cubic mercury telluride [Pm-3n]; DFT (r2SCAN); magnetic moment 0.00 μB/atom
Cs2PbCl6 [Fm-3m]; the Bethe-Salpeter equation (on r2SCAN's bands); total oscillator strength of the first bright exciton 0.62 per nm³; height of the lowest singlet exciton above the lowest triplet 203.1 meV; binding energy of the lowest singlet exciton by the Bethe-Salpeter equation 1.014 eV; height of the first bright exciton above the lowest singlet 416 meV
Al2SiCN2 [Cmc21]; DFT (r2SCAN); formation energy -1.15 eV/atom
C5H2N2Cl6 [C2]; r2SCAN+D4; magnetic moment 0.00 μB/atom
CaTaO3(OH) [Cm]; hybrid DFT (HSE06); calculated band gap 4.39 eV
LuAgTe2 [P3m1]; hybrid DFT (HSE06); calculated band gap 1.75 eV
BaTaNbO6 [P63]; DFT (PBEsol); magnetic moment 0.00 μB/atom
hexagonal close-packed rhenium; DFT (PBEsol); bulk modulus 402 GPa [expt.: bulk modulus 372 GPa (hcp)]
cubic CmB3C3 [Pm-3n]; DFT (r2SCAN); bulk modulus 261 GPa
CsCl-type MgPd; DFT-LDA; volume 15.0 Å³/atom [expt.: volume 15.78 Å³/atom (diffraction)]
monoclinic Ca2RhNbO6 [P21/c]; DFT (r2SCAN); calculated band gap 0.19 eV
cubic LaRhBi [F-43m]; r2SCAN+rVV10; volume 26.5 Å³/atom